Calculated properties

crystal; symmetry; case; functional; result; experimental value
Ba6IrAg; P-31c; -; r²SCAN; total magnetic moment per atom 0.1 μB per atom; -
PbCl2-type CdF₂; -; biaxial ε∥ = +1%, (010) plane; GGA-PBEsol; V/N 12 Å³/atom; unstrained CdF2 (Fm-3m): volume 13.03 Å³/atom (diffraction)
CeZr₇O₁₆; No. 1; -; r2SCAN shifted to the HSE06 gap; "direct absorption edge (α = 1 μm⁻¹) 3.99 eV; calculated absorption onset energy minus bandgap 0.13 eV; direct absorption edge (α = 10 μm⁻¹) 4.47 eV; optical absorption coefficient for vertical transitions at a wavelength of 589 nm 0.00 per μm; photovoltaic efficiency limit of a 0.5 μm film from direct optical transitions 0.0 %"; -
TlGeVBr₆; No. 149; -; r2SCAN+U+rVV10; vanadium site moment 1.91 Bohr magnetons; -